DFT-HSE06 predicts that LiScSi2O6 [C2/c] has a calculated bandgap energy of 7.08 eV. DFT-HSE06 predicts that MgNiF5 [C2/c] has a calculated bandgap energy of 3.36 eV. r²SCAN+rVV10 predicts that Rb3GeSe3 [C2/m] has a calculated bandgap energy of 2.19 eV. DFT-HSE06 gives Pb2YPaS6 [R3] a calculated bandgap energy of 2.65 eV. DD-r²SCANH predicts that C4H12F4O2Se2Sn2 [P-1] (at 1 GPa) has a calculated bandgap energy of 6.19 eV. r²SCAN0 gives AgYS2O8 [C2/m] a calculated bandgap energy of 6.39 eV. SOGGA predicts that the (101) surface of CaY4Pt5 [P4/mmm] (13.5 Å film) has a calculated bandgap energy of 0.00 eV. DFT-HSE06 gives wurtzite GaN [P63mc] a calculated bandgap energy of 3.27 eV. Experimentally, it has a band gap of 3.34 eV.